crystal & symmetry & theory & result & expt. \\
\hline
CaY$_2$Ni$_4$Ga$_2$ intermetallic & C2/m & r2SCAN & elastic shear modulus 34.5 GPa; Young modulus 92.1 GPa; Poisson's ratio (μ) 0.34; mass density 6.09 g/cm^3; incompressibility K 92.2 GPa; universal anisotropy factor A$_U$ 1.2 & - \\
Mg6AuIn2 & P-62m & r2SCAN & elastic shear modulus 24.3 GPa; Young modulus 62.9 GPa; Poisson's ratio (μ) 0.29; mass density 4.91 g/cm^3; incompressibility K 49.5 GPa; universal anisotropy factor A$_U$ 0.56 & - \\
Sr$_2$Te$_2$S$_5$ & P-1 & r²SCAN+rVV10 & elastic shear modulus 13.2 GPa; Young modulus 34.8 GPa; Poisson's ratio (μ) 0.32; mass density 3.97 g/cm^3; incompressibility K 30.2 GPa; universal anisotropy factor A$_U$ 3.6 & - \\
CaCuGa intermetallic & Imm2 & r2SCAN & elastic shear modulus 32.8 GPa; Young modulus 83.7 GPa; Poisson's ratio (μ) 0.27; mass density 4.93 g/cm^3; incompressibility K 61.3 GPa; universal anisotropy factor A$_U$ 0.36 & - \\
Ga$_2$Ra$_3$O$_5$F$_2$ & I4/mmm & r2SCAN & elastic shear modulus 43 GPa; Young modulus 111 GPa & - \\
cadmium zinc platinum telluride Cd$_{11}$Zn$_4$PtTe$_{16}$ & I-42m & r²SCAN+rVV10 & elastic shear modulus 16 GPa; Young modulus 42 GPa & - \\
Cs4FeO4 & P21/c & r²SCAN+U & elastic shear modulus 10.0 GPa; Young modulus 26.3 GPa; Poisson's ratio (μ) 0.32; mass density 5.01 g/cm^3; incompressibility K 22.3 GPa; universal anisotropy factor A$_U$ 1.1 & - \\
LaZn2In & Cmcm & r2SCAN & elastic shear modulus 41.6 GPa; Young modulus 103 GPa; Poisson's ratio (μ) 0.24; mass density 7.18 g/cm^3; incompressibility K 64.8 GPa; universal anisotropy factor A$_U$ 0.20 & - \\
ScAsS$_3$ & Pnma & r²SCAN+rVV10 & elastic shear modulus 20.5 GPa; Young modulus 50.2 GPa; Poisson's ratio (μ) 0.22; mass density 3.23 g/cm^3; incompressibility K 24.9 GPa; universal anisotropy factor A$_U$ 2.0 & - \\
La$_2$ZnGa intermetallic & Fm-3m & r2SCAN & elastic shear modulus 26.1 GPa; Young modulus 67.1 GPa; Poisson's ratio (μ) 0.28; mass density 6.42 g/cm^3; incompressibility K 51.7 GPa; universal anisotropy factor A$_U$ 0.55 & - \\
zirconium beryllium boride Zr$_4$BeB$_7$ & P6/mmm & r2SCAN & elastic shear modulus 223 GPa; Young modulus 503 GPa & - \\
In5As3S3 & Pmm2 & r2SCAN & elastic shear modulus 16 GPa; Young modulus 41 GPa & - \\
Ir$_8$Ni$_{12}$FeRe$_2$B$_6$ & Fm-3m & r2SCAN & elastic shear modulus 81 GPa; Young modulus 222 GPa & - \\
C$_{14}$H$_{24}$CuN$_2$O$_{10}$S$_4$ & P-1 & r²SCAN+rVV10 & elastic shear modulus 5.7 GPa; Young modulus 15.3 GPa; Poisson's ratio (μ) 0.35; mass density 1.79 g/cm^3; incompressibility K 15.7 GPa; universal anisotropy factor A$_U$ 4.9 & - \\
Cl$_2$OF$_6$ & P2$_1$2$_1$2$_1$ & r²SCAN+rVV10 & elastic shear modulus 4 GPa; Young modulus 11 GPa & - \\
Ca$_3$Ni$_8$Zn intermetallic & R3m & r2SCAN & elastic shear modulus 45.4 GPa; Young modulus 120 GPa; Poisson's ratio (μ) 0.32; mass density 6.39 g/cm^3; incompressibility K 112 GPa; universal anisotropy factor A$_U$ 0.15 & - \\
CaY$_5$Bi$_6$ intermetallic & C2/m & r²SCAN+rVV10 & elastic shear modulus 29.6 GPa; Young modulus 75.5 GPa; Poisson's ratio (μ) 0.27; mass density 7.64 g/cm^3; incompressibility K 55.7 GPa; universal anisotropy factor A$_U$ 1.8 & - \\
La$_5$CuAg$_4$ intermetallic & P4/mmm & r2SCAN & elastic shear modulus 18.6 GPa; Young modulus 50.0 GPa; Poisson's ratio (μ) 0.35; mass density 7.30 g/cm^3; incompressibility K 54.5 GPa; universal anisotropy factor A$_U$ 0.23 & - \\
scandium molybdenum nitride Sc$_2$MoN$_4$ & Fd-3m & r2SCAN & elastic shear modulus 109 GPa; Young modulus 278 GPa & - \\
Zr$_2$PdGa intermetallic & Amm2 & r2SCAN & elastic shear modulus 45.9 GPa; Young modulus 123 GPa; Poisson's ratio (μ) 0.34; mass density 7.79 g/cm^3; incompressibility K 128 GPa; universal anisotropy factor A$_U$ 1.5 & - \\
4H-SnS$_2$ & P6$_3$mc & r²SCAN+rVV10 & elastic shear modulus 23 GPa; Young modulus 57 GPa & - \\
rubidium strontium lead fluoride Rb$_2$SrPbF$_6$ & P2$_1$/c & r²SCAN+U & elastic shear modulus 15 GPa; Young modulus 41 GPa & - \\
Hf$_8$C$_4$N & R-3m & r2SCAN & elastic shear modulus 87.7 GPa; Young modulus 224 GPa; Poisson's ratio (μ) 0.28; mass density 12.7 g/cm^3; incompressibility K 168 GPa; universal anisotropy factor A$_U$ 1.7 & - \\
KH$_3$FPO$_4$ & P2$_1$/c & r2SCAN & elastic shear modulus 13.4 GPa; Young modulus 32.8 GPa; Poisson's ratio (μ) 0.22; mass density 2.30 g/cm^3; incompressibility K 18.6 GPa; universal anisotropy factor A$_U$ 1.2 & - \\
K2PbCr2O8 & R-3m & r2SCAN & elastic shear modulus 19.9 GPa; Young modulus 52.1 GPa; Poisson's ratio (μ) 0.31; mass density 4.40 g/cm^3; incompressibility K 45.8 GPa; universal anisotropy factor A$_U$ 0.17 & - \\
potassium osmium oxide KOs$_2$O$_6$ & P-1 & r2SCAN & elastic shear modulus 59.7 GPa; Young modulus 150 GPa; Poisson's ratio (μ) 0.26; mass density 7.70 g/cm^3; incompressibility K 89.3 GPa; universal anisotropy factor A$_U$ 1.1 & KOs2O6 (Fd-3m): bulk modulus 154 GPa (295 K, synchrotron powder XRD in a diamond anvil cell to 32.5 GPa) \\
Ti$_2$IrAu intermetallic & P4/mmm & r2SCAN & elastic shear modulus 66.9 GPa; Young modulus 179 GPa; Poisson's ratio (μ) 0.34; mass density 12.7 g/cm^3; incompressibility K 186 GPa; universal anisotropy factor A$_U$ 0.82 & - \\
hexagonal MnCsF$_3$ & P6$_3$/mmc & r²SCAN+U & elastic shear modulus 26 GPa; Young modulus 67 GPa & - \\
CoSiF$_6$·6H$_2$O & P-1 & r²SCAN+U+rVV10 & elastic shear modulus 12.1 GPa; Young modulus 29.7 GPa; Poisson's ratio (μ) 0.23; mass density 2.28 g/cm^3; incompressibility K 18.4 GPa; universal anisotropy factor A$_U$ 1.2 & CoSiF6(H2O)6 (phase not stated): density 2.087 g/cm³ (298 K) \\
copper titanium selenide CuTi$_2$Se$_4$ & C2/m & r2SCAN & elastic shear modulus 34.3 GPa; Young modulus 87.9 GPa; Poisson's ratio (μ) 0.28; mass density 5.75 g/cm^3; incompressibility K 66.1 GPa; universal anisotropy factor A$_U$ 0.71 & - \\
Y3TaRu4 & P4/mmm & r2SCAN & elastic shear modulus 66.2 GPa; Young modulus 173 GPa; Poisson's ratio (μ) 0.31; mass density 9.59 g/cm^3; incompressibility K 148 GPa; universal anisotropy factor A$_U$ 0.39 & - \\
La$_4$GeSi$_3$ & Cm & r2SCAN & elastic shear modulus 43.0 GPa; Young modulus 106 GPa; Poisson's ratio (μ) 0.23; mass density 5.67 g/cm^3; incompressibility K 63.7 GPa; universal anisotropy factor A$_U$ 0.53 & - \\